Computed values

Q: What does GGA-PBEsol give for ScInAl2N4 in P3m1 (uniaxially strained by -3% along [0001], zero transverse strain) (remark: without LO-TO splitting)?
A: The highest phonon wavenumber at q = 0 (without LO–TO splitting) is 806 cm⁻¹.

Q: What does PET-MAD-S 1.6 (machine-learned potential) give for Mo6CuAl in Pm-3 (remark: without LO-TO splitting)?
A: The highest phonon wavenumber at q = 0 (without LO–TO splitting) is 346 cm⁻¹.

Q: What does r²SCAN give for BaSn3 in P63/mmc (remark: without LO-TO splitting)?
A: The highest phonon wavenumber at q = 0 (without LO–TO splitting) is 132 cm⁻¹.

Task: estimate the PET-MAD-S 1.6 (machine-learned potential) result for Y4Sc in I4/m (remark: without LO-TO splitting).
Answer: highest phonon wavenumber at q = 0 (without LO–TO splitting) 156 cm⁻¹

Q: What does BEEF-vdW give for L12 PtAu3 (remark: without LO-TO splitting)?
A: The highest phonon wavenumber at q = 0 (without LO–TO splitting) is 141 cm⁻¹.

Q: What does r²SCAN give for ScAuGe in F-43m (remark: without LO-TO splitting)?
A: The highest phonon wavenumber at q = 0 (without LO–TO splitting) is 228 cm⁻¹.

Task: estimate the r²SCAN result for L12 TiPd3 (remark: without LO-TO splitting).
Answer: highest phonon wavenumber at q = 0 (without LO–TO splitting) 214 cm⁻¹

Task: estimate the HSE result for KNbO3 in P4mm (+1% uniaxial strain along [001]) (remark: without LO-TO splitting).
Answer: highest phonon wavenumber at q = 0 (without LO–TO splitting) 681 cm⁻¹
Experimentally, unstrained KNbO3 (orthorhombic perovskite, Amm2) has a highest zone-centre phonon of 600 cm⁻¹ (ceramic, 300 K, Raman).